Calculated properties

We ran r2SCAN on BaFeGa3 in Pm-3m and found that its formation enthalpy is -0.3 eV atom⁻¹.
When Cu3KO2 in No. 3 is calculated with r2SCAN, the formation enthalpy is -0.7 eV atom⁻¹.
When scheelite YLF is calculated with r2SCAN, the formation enthalpy is -4.1 eV atom⁻¹.
We ran r2SCAN+rVV10 on Cs2S14Sn in No. 14 and found that its formation enthalpy is -0.4 eV atom⁻¹.
We ran r2SCAN+rVV10 on Cl7CsK2Sr2 in No. 12 and found that its formation enthalpy is -2.5 eV atom⁻¹.
When Hg4MgSe2Te3 in No. 160 is calculated with GAM, the formation enthalpy is -0.2 eV atom⁻¹.
When AgGa3La in No. 119 is calculated with r2SCAN, the formation enthalpy is -0.6 eV atom⁻¹.
When Cu6Si4Sr in No. 187 is calculated with r2SCAN, the formation enthalpy is -0.1 eV atom⁻¹.
We ran r2SCAN on Ba3Pu2MoO9 in P2/m and found that its formation enthalpy is -3.1 eV atom⁻¹.
We ran PET-OMat-S+D3(BJ) (machine-learned potential) on GaIn3P2Sb2 in No. 8 and found that its formation enthalpy is -0.1 eV atom⁻¹.
When platinum manganese (MnPt) in No. 123 is calculated with r2SCAN, the formation enthalpy is -0.8 eV atom⁻¹.
When Ba2O8Ru3 in No. 12 is calculated with r2SCAN, the formation enthalpy is -1.8 eV atom⁻¹.
When Ba2IrO3N in Immm is calculated with r2SCAN, the formation enthalpy is -1.7 eV atom⁻¹.
Experimentally, CeS (Fm-3m) has a formation enthalpy of -459.4 kJ/mol (298 K). We ran rev-vdW-DF2 on cerium monosulfide (CeS) in No. 225 and found that its formation enthalpy is -2.1 eV atom⁻¹.
When AsBa2PPb in No. 11 is calculated with r2SCAN+rVV10, the formation enthalpy is -1.0 eV atom⁻¹.
When stannite Cu2SiTe4Zn in No. 121 is calculated with r2SCAN, the formation enthalpy is -0.2 eV atom⁻¹.
We ran LDA on CaGaIrTi in No. 216 (remark: doubtful: it includes the strain energy of another functional's geometry) and found that its formation enthalpy is -0.5 eV atom⁻¹.
In the lab, Pb2CrO5 (C2/m) shows a formation enthalpy of -1172 kJ/mol (298.15 K, acid solution calorimetry). We ran r2SCAN on phoenicochroite (basic lead chromate) and found that its formation enthalpy is -1.7 eV atom⁻¹.
We ran HSE06 on GePbSi4 in No. 8 (remark: doubtful: it includes the strain energy of another functional's geometry) and found that its formation enthalpy is 0.2 eV atom⁻¹.
We ran r2SCAN+rVV10 on Bi18GdSb5Se36 in No. 6 and found that its formation enthalpy is -0.5 eV atom⁻¹.
We ran revTPSS on CaO2Sr in No. 166 and found that its formation enthalpy is -2.9 eV atom⁻¹.
We ran PET-OMat-S (machine-learned potential) on ReS8TiV2 in No. 38 (remark: doubtful: it includes the strain energy of another functional's geometry) and found that its formation enthalpy is -0.9 eV atom⁻¹.
We ran r2SCAN on AgCuGeTe4Zn in No. 82 and found that its formation enthalpy is -0.2 eV atom⁻¹.
We ran r2SCAN+rVV10 on Cu2NaO2 in No. 62 and found that its formation enthalpy is -1.0 eV atom⁻¹.